Computed values

[DFT (r2SCAN)] CoPt3 (Imm2): net spin moment = 0.8 μB per atom; vs measured: Co0.25Pt0.75 (Pm-3m): saturation moment per atom = 0.61 μB
[DFT (r2SCAN)] PbFe4As10O22 (P-1) (remark: not the ground state): net spin moment = 0.5 μB per atom
[DFT (r2SCAN)] Ni7Si (Fm-3m): net spin moment = 0.5 μB per atom
[DFT (r2SCAN)] RhNi7 (Fm-3m): net spin moment = 0.8 μB per atom
[LAK] AlNi3Pt4 (I4/mmm): net spin moment = 0.5 μB per atom
[DFT (r2SCAN)] Ca5Ga2Sn (I4/mcm): net spin moment = 0.0 μB per atom
[DFT (PBEsol)] hexagonal Mn3Ge (P63/mmc), -0.75% uniaxial strain along [0001]: net spin moment = 1.1 μB per atom; vs measured: unstrained Mn3Ge (D0_22, I4/mmm): saturation moment per atom = 0.23 μB (298 K, composition Mn3.4Ge)
[r²SCAN+U] Mg14FeAlO16 (Pmmm): net spin moment = 0.0 μB per atom
[PBEsol+U+SOC] NaCrS2 (sodium chromium disulfide) (P-3m1), using the NaCrSe2 cell parameters: net spin moment = 0.7 μB per atom
[DFT (r2SCAN)] Sr3NiSi5 (P-62m): net spin moment = 0.0 μB per atom
[AM05] Fe3Sn (P63/mmc), +0.5% [1-100] uniaxial strain: net spin moment = 1.7 μB per atom; vs measured: unstrained Fe3Sn (P63/mmc): saturation moment per atom = 1.7 μB (single crystal, 2 K, SQUID magnetometry)
[DFT (r2SCAN)] Yb2Mo3O12 (P-421m) (remark: the magnetic order is undecided): net spin moment = 0.1 μB per atom
[DFT (r2SCAN)] Ti3N2 (P-3m1): net spin moment = 0.1 μB per atom
[r²SCAN+rVV10] Sc4As3S (R-3m): net spin moment = 0.0 μB per atom
[DFT (LDA)] beta-cobalt, (111) surface plane, slab thickness = 10.0 Å: net spin moment = 1.6 μB per atom
[DFT (r2SCAN)] RhBO3 (R-3c): net spin moment = 0.0 μB per atom
[hybrid DFT (HSE06)] Fe6Co (R-3m), (0001) surface plane, slab thickness = 17.0 Å: net spin moment = 2.7 μB per atom
[r²SCAN+rVV10] Ba2MnPd3Sb4 (P-4m2): net spin moment = 0.0 μB per atom
[DFT (r2SCAN)] Pt2Pd3Zn2, (100)-oriented film, around 13 Å in thickness, indices relative to the ordered structure's axes, outermost Pd exchanged for Ni: net spin moment = 0.1 μB per atom
[DFT (PBEsol)] Y2Co4Si3P (P4mm), +2% [110] uniaxial strain: net spin moment = 0.1 μB per atom
[TM] FeCoZn (P63/mmc), using the FeCoSi cell parameters: net spin moment = 1.2 μB per atom
[DFT (r2SCAN)] MnAgZn4 (P4/mmm): net spin moment = 0.0 μB per atom
[DFT (r2SCAN)] W3CrB3 (Cmcm): net spin moment = 0.0 μB per atom
[DFT (PBEsol)] Sc2MnZn (Cmmm), 120° spin spiral: net spin moment = 0.0 μB per atom